By experiment, one obtains for CuAlS2 (chalcopyrite, I-42d, 16 atoms per cell) a conventional cell volume of 297.4 Å³.
Measurements on AgC2O4N2H8Cl (P21/c, 72 atoms per cell, 293 K, diffraction) yield a conventional cell volume of 704.1 Å³.
Measurements on CoAs3 (skutterudite, Im-3, 32 atoms per cell) yield a conventional cell volume of 551.4 Å³.
By experiment, one obtains for LaTiO3 (orthorhombic perovskite, GdFeO3-type, Pnma, 20 atoms per cell, 8 K, Pbnm setting, high-resolution neutron powder diffraction) a conventional cell volume of 249.2 Å³.
By experiment, one obtains for LiAlO2 (δ, I41/amd, 16 atoms per cell) a conventional cell volume of 125.4 Å³.
By experiment, one obtains for C16H10CdCl2N10S2 (P-1, 41 atoms per cell, 298 K, diffraction) a conventional cell volume of 536.5 Å³.
By experiment, one obtains for La4Al5Br2 (Cmmm, 44 atoms per cell, diffraction) a conventional cell volume of 1200 Å³.
By experiment, one obtains for SnS2 (P-3m1, Z = 1, single crystal, grown by chlorine vapor transport, 730-680 C, X-ray diffraction) a conventional cell volume of 68.06 Å³.